Fe₅Hf [F-43m], [110] axis strained by +3.6%, remaining dimensions unchanged by r2SCAN meta-GGA (remark: without LO-TO splitting) -> highest zone-center phonon frequency 385 cm-1
LuHBrI [P6₃mc] by HSE06+D3 (remark: without LO-TO splitting) -> highest zone-center phonon frequency 1050 cm-1
YLu₃O [Pm-3m], at p = 0.5 GPa by HSE06 hybrid DFT (remark: without LO-TO splitting) -> highest zone-center phonon frequency 213 cm-1
cubic Cu₃N by r2SCAN, harmonic (remark: without LO-TO splitting) -> highest zone-center phonon frequency 668 cm-1; vs experiment: Cu3N (cubic anti-ReO3, Pm-3m): highest zone-centre phonon 629.1 cm⁻¹ (film, FTIR reflectivity and transmissivity)
NiCuSrF₆ [C2] by r2SCAN+U (remark: has imaginary modes; without LO-TO splitting) -> highest zone-center phonon frequency 467 cm-1
HgCdBeSe₃ [Cm] by PET-MAD-S 1.6 (machine-learned potential) (remark: without LO-TO splitting) -> highest zone-center phonon frequency 487 cm-1
AlCdSbTe [Pmn2₁] by HSEsol (remark: without LO-TO splitting) -> highest zone-center phonon frequency 335 cm-1
La₆N₂Se₃S [C2] by r2SCAN meta-GGA (remark: without LO-TO splitting) -> highest zone-center phonon frequency 280 cm-1
NiSb₂ [Fm-3m] by r2SCAN meta-GGA (remark: without LO-TO splitting) -> highest zone-center phonon frequency 125 cm-1
C₆H₃F₅O₃Se [P-1], at p = 0.5 GPa by rVV10 (remark: without LO-TO splitting) -> highest zone-center phonon frequency 3237 cm-1
Sc₂MnMg₂S₆ [C2/m] by r2SCAN meta-GGA (remark: without LO-TO splitting) -> highest zone-center phonon frequency 337 cm-1
Al₂InYN₄ [I-4], +4.5% equibiaxial strain in (001), other strain components zero by DFT (PBEsol) (remark: without LO-TO splitting) -> highest zone-center phonon frequency 592 cm-1
Al₂In₃N₂As₃ [R3m] by DFT (PBEsol) (remark: without LO-TO splitting) -> highest zone-center phonon frequency 679 cm-1
InOF [Fddd] by r2SCAN meta-GGA (remark: has imaginary modes; without LO-TO splitting) -> highest zone-center phonon frequency 612 cm-1
Al₃Ni [C2/m], -1% uniaxial deformation along [100] by HSE06 hybrid DFT (remark: doubtful: it relaxed to a cell whose proportions differ from the given one's by over 8%; without LO-TO splitting) -> highest zone-center phonon frequency 430 cm-1
rock-salt AgF [Fm-3m] by DFT (PBEsol) (remark: without LO-TO splitting) -> highest zone-center phonon frequency 189 cm-1; vs experiment: zone-centre TO phonon 170 cm⁻¹ (NaCl structure)
Al₂Ga₃BAs₆ [P3m1], +1.6% equibiaxial strain in (0001), other strain components zero by PET-OMAD-S (machine-learned potential) (remark: without LO-TO splitting) -> highest zone-center phonon frequency 610 cm-1
PbBaI [R-3m] by rev-vdW-DF2 (remark: without LO-TO splitting) -> highest zone-center phonon frequency 115 cm-1
TiNi3 [Fm-3m] by MACE-MPA-0 (machine-learned potential) (remark: without LO-TO splitting) -> highest zone-center phonon frequency 223 cm-1
Al₃InP₃As [Pmm2], (001) biaxial strain, ε = +1.5% by DFT (PBEsol) (remark: without LO-TO splitting) -> highest zone-center phonon frequency 426 cm-1
In₄NPAs₂ [P3m1], (10-10) biaxial strain, ε = +1.5% by r2SCAN meta-GGA (remark: without LO-TO splitting) -> highest zone-center phonon frequency 488 cm-1
MgCa₂SrF₈ [P2/m] by r2SCAN meta-GGA (remark: without LO-TO splitting) -> highest zone-center phonon frequency 415 cm-1
PdRuZr₂ [Fm-3m] by optB88-vdW (remark: without LO-TO splitting) -> highest zone-center phonon frequency 186 cm-1
CaBi₆O₂₀P₄ [P-1] by r2SCAN meta-GGA (remark: without LO-TO splitting) -> highest zone-center phonon frequency 1062 cm-1
HgCu₂GeSTe₂Se [Cm] by DFT (PBEsol) (remark: without LO-TO splitting) -> highest zone-center phonon frequency 309 cm-1
Sc₂SbSe [Pmmn] by PET-MAD-S 1.6 (machine-learned potential) (remark: without LO-TO splitting) -> highest zone-center phonon frequency 281 cm-1
beta-AlCo, +4.5% [001]/[110] shear strain by AM05 (remark: without LO-TO splitting) -> highest zone-center phonon frequency 380 cm-1
IrMo [P4/mmm] by vdW-DF3-opt1 (remark: without LO-TO splitting) -> highest zone-center phonon frequency 168 cm-1
NH₄BeF₃ [P2₁/c] by r2SCAN+rVV10 (remark: has imaginary modes; without LO-TO splitting) -> highest zone-center phonon frequency 3504 cm-1
Sn2TiS3Se3 [P3m1] by r2SCAN+D3(BJ) (remark: without LO-TO splitting) -> highest zone-center phonon frequency 345 cm-1
C₅H₅N₃O [P-1], at p = 2 GPa by rVV10 (remark: without LO-TO splitting) -> highest zone-center phonon frequency 3451 cm-1
SnIn [P4/mmm], +2% uniaxial deformation along [100] by HSE06 hybrid DFT (remark: doubtful: the k-mesh, or the interpolation on it, may be too coarse; without LO-TO splitting) -> highest zone-center phonon frequency 78 cm-1